Computed values

Ba3ZnNb2O9 (barium zinc niobate) (space group P-3m1), Zn vacancy defect (VZn), under the most favorable growth conditions for the defect by r2SCAN with HSE06 band edges → formation energy with Fermi level at valence band top (charge +1) 2.38 eV, formation energy with Fermi level at valence band top (charge -2) 5.56 eV
CaZnSeS (space group P3m1) by HSE → magnetic moment 0.00 μB/atom
NH4Fe(HPO3)2 (space group P63mc) by r2SCAN+U+rVV10 → electrons per atom (filled shells, N 2p) 4.2, band centre from the valence band top (filled shells, N 2p) -7.44 eV, electrons per atom (filled shells, H 1s) 0.6, band centre from the valence band top (filled shells, H 1s) -5.80 eV, electrons per atom (filled shells, Fe 3d) 5.6, band centre from the valence band top (filled shells, Fe 3d) -5.90 eV
Nb2Ba4TeO12 (space group R3m), self-localized hole by r²SCAN → trapping energy 0.74 eV, level above valence band 1.83 eV, distortion energy 1.09 eV, hopping barrier 0.21 eV
RuNi2AgO6 (space group R3) by r2SCAN+U → shear modulus 68.2 GPa, Young's modulus 181 GPa, Poisson ratio 0.32, density 6.58 g/cm³, hydrostatic bulk modulus 170 GPa, universal anisotropy index 0.05
ZrZnAl4 (space group Cmmm) by r²SCAN → electrons per atom (filled shells, Zr 4d) 3.7, band centre from the Fermi level (filled shells, Zr 4d) -2.30 eV, electrons per atom (filled shells, Zn 3d) 9.9, band centre from the Fermi level (filled shells, Zn 3d) -7.70 eV, electrons per atom (filled shells, Al 3p) 2.2, band centre from the Fermi level (filled shells, Al 3p) -4.16 eV
TlNaN (space group C2/m) by r²SCAN → colour CIELAB (L*) 83, colour CIELAB (a*) 2, colour CIELAB (b*) 1, colour CIELAB (C*) 2
Ta2Ni3Ge (space group P63/mmc) by r²SCAN → electrons per atom (filled shells, Ge 4p) 3.2, band centre from the Fermi level (filled shells, Ge 4p) -4.59 eV
Mn4Sr7O13 (space group P2_1/c) by HSE → sizes of the largest moments within atomic spheres (Mn) 3.11 μB
InGaZnO4 (space group P2/m), Sn on In's site next to a vacancy of Ga, an ordered alloy by HSE → net spin moment (charge -1) 1 μB, net spin moment (charge -2) 0 μB
CuPd8Ge2 (space group Immm) by r²SCAN → unscreened plasma energy of free electrons 4.32 eV, least unscreened plasma energy over polarisations 4.04 eV, plasmonic quality −ε1/ε2 at 633 nm 0.45, sunlight absorbed by an opaque piece 35 %, daylight through a 10 nm film 25 %, width of hyperbolic range 0.00 eV
CdAg4Ge2S7 (space group Cc), holes in the valence band by HSE06 + spin-orbit coupling → Seebeck coefficient at 600 K (doping 1e+18 per cm³) 683 μV/K, Seebeck coefficient at 600 K (doping 1e+19 per cm³) 485 μV/K, Seebeck coefficient at 600 K (doping 1e+20 per cm³) 289 μV/K, Seebeck coefficient at 600 K (doping 1e+21 per cm³) 105 μV/K
Ti3AgCu4 (space group Pmm2), In substituting for Ag, 1 in 4 by r2SCAN+rVV10 → density of states within about 0.4 eV of the Fermi level 0.749 states/eV per atom
Ba7Br2Cl12 (space group P-6) by r2SCAN+rVV10 shifted to the HSE06 gap → refractive index at long wavelengths 1.78, electronic permittivity 3.18, refractive index at 589 nm 1.81, birefringence at long wavelengths 0.010, birefringence at 589 nm 0.010, Abbe number 42
MgIrZn2 (space group P4/mmm) by GGA-PBEsol → resistivity times mean free path, ρλ (mean over directions) 8.403 10⁻¹⁶ Ω m², resistivity times mean free path, ρλ (in the basal plane) 8.646 10⁻¹⁶ Ω m², resistivity times mean free path, ρλ (along c) 7.956 10⁻¹⁶ Ω m², Poisson's ratio (Hill average) 0.318, longitudinal speed of sound in a polycrystal 4.551 km/s, transverse speed of sound in a polycrystal 2.350 km/s
HP3-silicon disulfide, interstitial H (H_i), under the most favorable growth conditions for the defect by r2SCAN with HSE06 band edges → formation energy with Fermi level in mid gap 1.67 eV
HfVSnS6 (space group P3m1), spins ferromagnetic by DFT-LDA → magnetic moment 0.11 μB/atom
VNb2C2 (space group C2/m) by r²SCAN → plasma energy 3.8 eV, root mean square Fermi speed 0.42 ×10⁶ m/s, states of both spins at Fermi level 0.40 per eV per atom, electron phonon coupling lambda 0.37, transport electron phonon coupling 0.38, phonon energy below which half of the transport coupling lies 26 meV
Ga4ZnBa2Si3 (space group P-4m2) by r²SCAN → colour CIELAB (L*) 81, colour CIELAB (a*) 0.00, colour CIELAB (b*) 1, colour CIELAB (C*) 2
AgNbO3 (silver niobate) (space group R3c) by HSE → volume 12.3 Å³/atom [measured: AgNbO3 (Pbcm): volume = 12.15 Å³/atom (292 K, diffraction)]
Ca2NF (calcium nitride fluoride) (space group Fd-3m) by r²SCAN → quadrupole coupling size (N) 0.542 MHz, highest NQR line (N) 0.407 MHz, field gradient Vzz (F) 1.65 ×10²¹ V/m², field gradient's asymmetry (F) 0.00
GaRh2La2 (space group C2/c) by r²SCAN → reflectance (450 nm) 51 %, reflectance (550 nm) 50 %, reflectance (633 nm) 53 %, reflectance (650 nm) 54 %
Ba3BO3As (space group P6_3/mmc), Ba vacancy defect (VBa), crystallographic site 4f, x/a = 1/3, y/b = 2/3, z/c = 0.6 by r2SCAN with HSE06 band edges (remark: further charges may be stable) → emission width at 300 K (electron capture at charge -1) 0.32 eV
K2Sm2NpSe6 (space group C2/m) by r2SCAN+rVV10 shifted to the HSE06 gap (remark: 4f levels left out) → theoretical onset above band gap 0.18 eV, onset of direct absorption at 10 per μm 3.04 eV, direct absorption at 589 nm 0.00 per μm, efficiency of an ideal solar cell 0.5 μm thick by direct absorption 9.5 %